{"formula": "Tl(TlCl4) (tetragonal, I41/a, 24 atoms per cell)", "source": "lab-measured", "cell volume": "753.1 Å³, or 31.38 Å³ per atom"}
{"formula": "MgNH16PO10 (orthorhombic struvite, MgNH4PO4.6H2O, Pmn21, 58 atoms per cell, X-ray diffraction)", "source": "lab-measured", "cell volume": "477.4 Å³, or 8.23 Å³ per atom"}
{"formula": "Li6GdB3O9 (P21/c, 76 atoms per cell, diffraction)", "source": "lab-measured", "cell volume": "769.9 Å³, or 10.13 Å³ per atom"}
{"formula": "Er3Al5O12 (garnet, Ia-3d, Z = 8)", "source": "lab-measured", "cell volume": "1719 Å³, or 10.75 Å³ per atom"}
{"formula": "Tl2Ba2CaCu2O8 (Tl-2212, tetragonal I4/mmm, I4/mmm, Z = 2, single crystal, X-ray diffraction)", "source": "lab-measured", "cell volume": "436.2 Å³, or 14.54 Å³ per atom"}
{"formula": "Ba2FeGe2O7 (melilite type, P-421m, Z = 2, X-ray diffraction)", "source": "lab-measured", "cell volume": "394.8 Å³, or 16.45 Å³ per atom"}
{"formula": "PrRu2Ge2 (CeAl2Ga2 type, I4/mmm, 10 atoms per cell)", "source": "lab-measured", "cell volume": "182.1 Å³, or 18.21 Å³ per atom"}
{"formula": "LaGa2 (P6/mmm, 3 atoms per cell, diffraction)", "source": "lab-measured", "cell volume": "71.12 Å³, or 23.71 Å³ per atom"}
{"formula": "Li3Sb (P63/mmc, Z = 2, diffraction)", "source": "lab-measured", "cell volume": "159 Å³, or 19.88 Å³ per atom"}
{"formula": "BaCo2As2 (ThCr2Si2-type body-centred tetragonal, I4/mmm, 10 atoms per cell, diffraction)", "source": "lab-measured", "cell volume": "198.4 Å³, or 19.84 Å³ per atom"}
{"formula": "Ho2CuB4O10 (P21/c, 34 atoms per cell, diffraction)", "source": "lab-measured", "cell volume": "308.7 Å³, or 9.08 Å³ per atom"}
{"formula": "KDyMo2O8 (Pbcn, 48 atoms per cell, 100 K, diffraction)", "source": "lab-measured", "cell volume": "730.8 Å³, or 15.23 Å³ per atom"}